crystal, space group, system, theory, remark, result, experimental value
TlW2MoO8, P-3m1, -, r2SCAN+U, -, net magnetic moment 0.00 μB/atom, -
Y2Se3, R-3c, -, DFT-PBEsol, -, lowest optical phonon at the zone centre (negative if imaginary) 52.32 cm⁻¹; mean electronic relative permittivity 7.443; long-wavelength refractive index (mean over directions) 2.728; birefringence (extraordinary less ordinary index) 0.005, -
TiO2-B, -, -, DFT-r2SCAN, -, volume 11.9 Å³/atom, TiO2 (P42/mnm): volume = 10.41 Å³/atom (diffraction)
KPaP2, R-3m, -, r2SCAN+rVV10, -, energy above hull 0.0 meV/atom; cohesive energy 4.76 eV/atom; density 5.02 g/cm³; formation energy with spin-orbit coupling -1.059 eV/atom, -
Mg3Al14O24, Cm, -, DFT-r2SCAN, -, strongest Raman line 189 cm-1; strongest Raman line percent of area 6; strongest Raman line efficiency 1.5 ×10⁻⁹ per cm per sr; total Raman efficiency 26 ×10⁻⁹ per cm per sr; mean electronic permittivity 2.93, -
Fr2TlF5, P4/mmm, -, DFT-HSE06, -, calculated band gap 4.99 eV, -
ScPdIn5, P4/mmm, -, DFT-r2SCAN, -, density of states within about 0.2 eV of the Fermi level 0.376 states/eV per atom, -
TiNbC2, P-6m2, -, DFT-r2SCAN, -, "density of states within about 0.2 eV of the Fermi level 0.281 states/eV per atom; mean Fermi velocity 6.082 10⁵ m/s; Drude plasma energy (mean over directions) 4.789 eV; Drude plasma energy (in the basal plane) 3.634 eV; Drude plasma energy (along c) 6.510 eV; resistivity times mean free path, ρλ (mean over directions) 13.81 10⁻¹⁶ Ω m²", -
ScNb4Mn5, P4/mmm, -, r2SCAN+SOC, -, "orbital moments (spins along a, Sc) 0.004 μB", -
NaHgAsO4, Cmcm, -, DFT-r2SCAN, -, distance to the next valence band 0.00 eV, -
LuWO4, P2/c, at 20 GPa, HSEsol, "doubtful: the run may have ended in a false, metastable or unconverged electronic or spin state", density of states within about 0.4 eV of the Fermi level 0.220 states/eV per atom, -
YSF, R-3m, for T = 600 K, DFT-r2SCAN, -, lattice thermal conductivity (a) 3.1 W/(m K); lattice thermal conductivity (b) 3.1 W/(m K); lattice thermal conductivity (c) 2.6 W/(m K), -
K6MnF12, R-3, -, r2SCAN+U, -, formation energy -2.59 eV/atom, -
LiLaGe2, Pnma, -, DFT-r2SCAN, -, plasma energy 2.0 eV; root mean square Fermi speed 0.38 ×10⁶ m/s; states of both spins at Fermi level 0.23 per eV per atom; electron phonon coupling lambda 0.29; transport electron phonon coupling 0.29; phonon energy below which half of the transport coupling lies 15 meV, -
Ba2Si3O8, P2_1/c, "oxygen-site vacancy, 4e Wyckoff site, (x, y, z) = (0.23, 0.23, 0.48)", r2SCAN with HSE06 band edges, further charges may be stable, zero phonon line (electron capture at charge +1) 3.22 eV; relaxation energy (electron capture at charge +1) 1.40 eV; mean phonon energy (electron capture at charge +1) 68 meV; lower bound on the Huang Rhys factor (electron capture at charge +1) 20.7; classical barrier to nonradiative capture (electron capture at charge +1) 0.59 eV; emission peak if radiative (electron capture at charge +1) 1.82 eV, -
K3GdSc2O6, C2/m, -, an estimate of Ce³⁺'s light (r2SCAN+U ΔSCF and a learned potential's force constants), -, estimated Stokes shift of Ce³⁺ 0.28 eV; estimated width of each of Ce³⁺'s two emission bands at 300 K 231 meV, -
VN, R-3m, -, DFT-r2SCAN, -, net magnetic moment 0.00 μB/atom, -
Ti3MnC2As2, P3m1, -, DFT-r2SCAN, -, permittivity at 633 nm (ε1) 4.5; permittivity at 633 nm (ε2) 19, -
Na2SrP4O12, P4/nbm, electrons in the conduction band, r2SCAN+SOC, -, highest power factor over relaxation time (300 K) 3.0 ×10¹⁰ W/(m K² s); highest power factor over relaxation time (600 K) 8.3 ×10¹⁰ W/(m K² s); highest power factor over relaxation time (900 K) 16 ×10¹⁰ W/(m K² s), -
3R beta-CuSCN, -, native sulfur interstitial, r2SCAN with HSE06 band edges, -, zero phonon line (hole capture at charge -2) 2.12 eV; relaxation energy (hole capture at charge -2) 0.33 eV; mean phonon energy (hole capture at charge -2) 30 meV; classical barrier to nonradiative capture (hole capture at charge -2) 2.43 eV; emission peak if radiative (hole capture at charge -2) 1.79 eV; emission width at 300 K (hole capture at charge -2) 0.32 eV, -
C11H8AuCl2N, Cc, -, r2SCAN+rVV10, -, field gradient Vzz (N) 1.58 ×10²¹ V/m²; quadrupole coupling size (N) 0.781 MHz; highest NQR line (N) 0.636 MHz, -
Cs2PbZn2Se4, C2/m, with the lattice vectors of Cs2PbZn2S4, DFT-PBEsol, -, lowest optical phonon at the zone centre (negative if imaginary) 50.14 cm⁻¹; mean electronic relative permittivity 7.139; long-wavelength refractive index (mean over directions) 2.672, -
ZnGa2GeN4, I-42m, "germanium-on-gallium antisite, chemical potential limit: equilibrium with host decomposition phases", r2SCAN with HSE06 band edges, further charges may be stable, formation energy with Fermi level at valence band top (charge +1) -1.65 eV; formation energy with Fermi level at valence band top (charge 0) 1.31 eV, -
HfZr2Ni9, P4/mmm, -, DFT-r2SCAN, -, plasma frequency 2.26 eV; rms Fermi velocity 3.25 ×10⁵ m/s; resistivity times mean free path 52.5 ×10⁻¹⁶ Ω m²; lowest plasma frequency 2.26 eV; highest plasma frequency 2.27 eV; resistivity times mean free path along best axis 49.4 ×10⁻¹⁶ Ω m², -
SrMgAg2Al, I-4m2, -, DFT-r2SCAN, -, quadrupole coupling size (Mg) 2.21 MHz; highest NQR line (Mg) 0.664 MHz; field gradient Vzz (Ag) 7.08 ×10²¹ V/m²; field gradient's asymmetry (Ag) 0.15; field gradient Vzz (Al) -0.73 ×10²¹ V/m²; field gradient's asymmetry (Al) 0.00, -
Cu2GeTe2Se, Cmc2_1, -, r2SCAN+rVV10, -, permittivity at 633 nm (ε1) 7.8; permittivity at 633 nm (ε2) 9.6, -
VAu, P2_1/m, -, TM, doubtful, density of states within about 0.2 eV of the Fermi level 0.758 states/eV per atom; mean Fermi velocity 3.260 10⁵ m/s, -
CuSiAsTe, R3m, -, DFT (LDA), -, lowest optical phonon at the zone centre (negative if imaginary) 46.53 cm⁻¹, -
La5Ru2, C2/c, -, DFT-r2SCAN, -, resistivity rise at 300 K 0.34 % per K; resistivity at 77 K 63 μΩ cm; resistivity of 8nm wire along best of three axes at 300 K 240 μΩ cm; current weighted mean free path at 300 K 1.1 nm; Drude lifetime at 300 K 4.5 fs; electronic thermal conductivity by Wiedemann Franz at 300 K 2.6 W/(m K), -
ThICl, P2_1/m, -, r2SCAN+rVV10, -, field gradient's asymmetry (Th) 0.11; field gradient's asymmetry (I) 0.17, -
Ag3PS4, P-43m, +1.5% biaxial strain in the (111) plane, DFT-PBEsol, -, volume 21.2 Å³/atom, unstrained Ag3PS4 (Pmn21): volume = 21.32 Å³/atom (diffraction)
PtSi, Cmcm, -, DFT-r2SCAN, -, shear modulus 38.6 GPa; Young's modulus 106 GPa; Poisson ratio 0.37; density 11.5 g/cm³; hydrostatic bulk modulus 105 GPa; universal anisotropy index 4.8, "PtSi (MnP type, Pnma): density = 12.4 g/cm³"